crystal  space group  system  functional  average volume per atom [Å³/atom]  experiment
Be2Mg3Se2Te3  R3m  +2% biaxial strain in the (0001) plane  SCAN+rVV10  26.8  -
titanium indium nitride Ti3InN  Pm-3m  -2.4% uniaxial strain along [001]  DFT-r2SCAN  14.7  -
barium lanthanum zinc oxide BaLa2ZnO5  I4/mcm  -  DFT-r2SCAN  15.3  volume = 15.37 Å³/atom (diffraction)
MgZr3PdPt2In2  Amm2  -  DFT-r2SCAN  19.3  -
yttrium cobalt sulfide Y2CoS  P2_1/m  -  MACE-MPA-0 (machine-learned potential)  21.3  -
ZrCu2Ga intermetallic  P4/mmm  -  DFT-PBEsol  15.1  -
GeSb2Te4  R3m  -  r2SCAN+rVV10  31.1  -
magnesium mercury zinc sulfide Mg2HgZnS4  P3m1  at 4 GPa  DFT (LDA)  20.8  -
Ni4GaAl3 intermetallic  P4/mmm  -  DFT-r2SCAN  11.7  -
Ni3Ir4 intermetallic  I4/mmm  -  MACE-MPA-0 (machine-learned potential)  13.2  -
barium germanide Ba3Ge4  Cmmm  -  PET-MAD-S 1.6 (machine-learned potential)  31.3  volume = 31.12 Å³/atom (diffraction)
MgSnS2  Pnma  -  HSE06+D3  22.5  -
Nb25S48  Cm  -  DFT-r2SCAN  20.0  -
chalcopyrite AgGaTe2  -  -  DFT-r2SCAN  30.7  volume = 29.51 Å³/atom (diffraction)
Y2NiCd intermetallic  P2_1/m  -  DFT-PBEsol  22.3  -
HgSiSe  P3m1  -  DFT-PBEsol  21.4  -